Computed values

At the r2SCAN+rVV10 level, Sb2Te2Se/tin monosulfide bilayer shows a binding energy of 18.6 meV/Å², a spacing of 3.40 Å and an interface dipole of 0.0605 eV. According to HSE06 hybrid DFT, In6NP4As (#146) (+2% biaxial strain in the (0001) plane, other dimensions held) has a calculated smallest direct gap of 0.330 eV. In experiments on MgO (Fm-3m), the thermal conductivity is 42 W/(m K) (298 K), the thermal conductivity is 37 W/(m K) (ceramic, 300 K) and the thermal conductivity is 52 W/(m K) (300 K, handbook value). According to PET-OMAD-S (machine-learned potential), wurtzite MgO has a mean lattice thermal conductivity at 300 K of 87.04 W/(m K), a lattice thermal conductivity across the c axis at 300 K of 80.07 W/(m K), a lattice thermal conductivity along the c axis at 300 K of 101.0 W/(m K) and a mean lattice thermal conductivity at 300 K with a single isotope of each element of 95.11 W/(m K). According to r2SCAN meta-GGA, MgHfRuPt (#216) has an absorption of a small sphere in water (400 to 700 nm) of 18 μm²/μm³ and an absorption of a small sphere in water (700 to 1350 nm) of 4.6 μm²/μm³. At the r2SCAN meta-GGA level, BaSr2NiO4 (#15) shows a mean electron effective mass of 2.34 m_e. According to r2SCAN meta-GGA, Gd2Fe12P7 (#6) has a bulk modulus of 123 GPa. According to HSE06 hybrid DFT, CuNbO3Cl (#2) has a calculated least direct gap of 3.22 eV. According to PET-OMAD-S (machine-learned potential), Zr4TiC4 (#87) has a volume of 13.6 Å³/atom. According to r2SCAN+rVV10, Ba2TeSe (R3m) has a mean Bader basin volume (Ba) of 29.7 Å³, a mean Bader basin volume (Te) of 52.8 Å³ and a mean Bader basin volume (Se) of 45.7 Å³. At the r2SCAN meta-GGA level, Ag2MgF8 (P21/c) shows an elastic constant (C44) of 18.5 GPa, an elastic constant (C55) of 41.0 GPa, an elastic constant (C66) of 6.4 GPa, an elastic constant (C15) of -0.8 GPa, an elastic constant (C25) of -1.0 GPa and an elastic constant (C35) of 15.1 GPa. At the r2SCAN meta-GGA level, RuAu3Al4 (#123) shows a density of states within about 0.2 eV of the Fermi level of 0.385 states/eV per atom. According to HSE06 hybrid DFT, a vacancy on the tantalum sublattice (V_{Ta}) in LaTa3O9 (#12) (site 4i at 0.42 0 0.26) (remark: further charges may be stable) has a transition level below conduction band (+3/+2) of 2.46 eV, a transition level above valence band (+2/-1) of 1.39 eV, a transition level below conduction band (+2/-1) of 2.40 eV, a transition level above valence band (-1/-5) of 1.78 eV and a transition level below conduction band (-1/-5) of 2.01 eV.